Computed values

Q: What does HSE06 give for intermetallic Pt₂Cu₃ [R3̄m] (+1.2% isotropic strain within the (0001) plane)?
A: The density of states within about 0.2 eV of the Fermi energy is 0.286 states/eV per atom, the E_strained − E_unstrained is 4.742 meV per atom and the mean in-plane stress (negative in compression) is 4.523 GPa.

Task: estimate the r2SCAN+rVV10 result for TiSi(001) (Pnma) on Co₂MnSn(111) (Fm3̄m).
Answer: interface separation energy 4.73 J m⁻², smallest cross-interface atomic separation 2.14 angstrom and work function of the film minus that of the substrate -0.170 eV

Task: estimate the PBEsol result for intermetallic Nb₅Mo₄ [P3̄m1].
Answer: volume 16 Å³/atom

Task: estimate the r2SCAN+rVV10 with HSE06 band edges result for Cu(111)/CaO(110).
Answer: Schottky barrier Φn 2.20 eV

Q: What does PBEsol give for BaAl2O4 [Ama2] (+2% biaxial strain in the (001) plane, other dimensions held)?
A: The E_strained − E_unstrained is 7.986 meV per atom and the mean in-plane stress (negative in compression) is 4.140 GPa.

Task: estimate the r2SCAN result for the (101) face of CoP (cobalt monophosphide) [Pnma] (P termination above P and 2 Co).
Answer: change in distance of the outermost P atoms from the slab midplane on relaxation -0.07 angstrom

Task: estimate the r2SCAN+U result for Mn2Sb2O7 [P3121].
Answer: volume 12 Å³/atom
Measurements on it find a volume of 11.80 Å³/atom (diffraction).

Q: What does r2SCAN give for SrLaCuS3 [Pnma]?
A: The frequency of the highest phonon mode is 308 cm-1, the highest long-wavelength LO phonon frequency ωLO is 303 cm-1, the phonon band center is 169 cm-1, the TD derived from the average phonon frequency is 324 K, the widest phononic band gap is 26 cm-1 and the zero-point energy correction is 31.4 meV per atom.